Simulation summary

[DFT-r2SCAN] CrRh3As4 in Pm: intraband plasma frequency = 1.93 eV, Fermi velocity v_F (rms) = 2.37 ×10⁵ m/s, ρ_0 × λ = 34.2 ×10⁻¹⁶ Ω m², minimum plasma frequency = 1.11 eV, maximum Drude plasma frequency = 2.62 eV, electrical resistivity times electron mean free path (ρ·λ) for transport along the best axis = 19.5 ×10⁻¹⁶ Ω m²
[MS-PBEl] Ti₄N in Pm3̄m, no. 221: cell volume per atom = 15 Å³ per atom
[HSE06+D3(BJ)] In₂SnSi₃O₁₁ in P1, no. 1: calculated electronic band gap = 4.1 eV
[DFT-r2SCAN] Zn₂MnPd₂O₈ in C2/m, no. 12, at 300 K: phonon frequency below which 50% of the heat is carried for a grain size of 100 nm = 79 cm⁻¹, phonon frequency below which 90% of the heat is carried for a grain size of 100 nm = 230 cm⁻¹
[r2SCAN+rVV10] Sr₂Mg(BO₃)₂ in R3̄m, no. 166: cell volume per atom = 11 Å³ per atom; vs experimental value: Sr2Mg(BO3)2 (C2/m): volume = 11.35 Å³/atom (113 K, diffraction)
[DD-RSH-CAM] BaAlGaSe₄ in Ama2, no. 40, -1.5% uniaxial strain along [001]: calculated electronic band gap = 4.0 eV
[r2SCAN+rVV10] Im3̄m cesium(110) on top of I4/mmm bismuth oxyselenide (103): minimum atom–atom distance between film and substrate = 2.81 Å
[DFT-r2SCAN] Ba₂NF in R3m, no. 160: valence-band separation E_v1 − E_v2 = 0.01 eV
[r2SCAN+rVV10] amorphous Ge₁₃S₃₁Se₅₆ (remark: a learned potential made the glass): harmonic heat capacity at 500 K = 0.380 J/(g K), harmonic heat capacity at 600 K = 0.384 J/(g K)
[WC] PtB in R3̄m, no. 166, Pd substitutional on Pt, 1 in 14 (remark: doubtful: it includes the strain energy of another functional's geometry): substitution energy E_sub = 0.2 eV
[DFT-HSE06] cubic GaAs, defect pair of an O substitutional on As and a Te substitutional on As (remark: shallow levels aren't counted): highest stable charge state = 2 e
[r2SCAN+rVV10] P6₃/mmc AuSn(101̄1) on top of Pm3̄m TiTc(100): interfacial work of separation = 3.82 J/m², minimum atom–atom distance between film and substrate = 2.69 Å, Φ(film) − Φ(substrate) = 0.10 eV
[DFT-r2SCAN] Pr2Ni5B4 in C2/m, (110) surface, ending in B over Ni: isotropic part of the surface stress tensor (positive for tension) = 2.2 N/m
[r2SCAN+rVV10] Cr₂TaSe₆ in C2/m, no. 12: elastic stiffness constant C11 = 43.6 GPa, elastic stiffness constant C12 = 21.2 GPa, elastic stiffness constant C13 = 38.4 GPa, elastic stiffness constant C22 = 104 GPa, elastic stiffness constant C23 = 21.2 GPa, elastic stiffness constant C33 = 59.1 GPa
[DFT-r2SCAN] Na₂TcF₆ in P3̄m1, no. 164 (remark: has imaginary modes; without LO-TO splitting): ω_max(Γ) = 626 cm⁻¹
[DFT-r2SCAN] Er₂O₂S in P3̄m1, no. 164: average LO phonon energy = 58 meV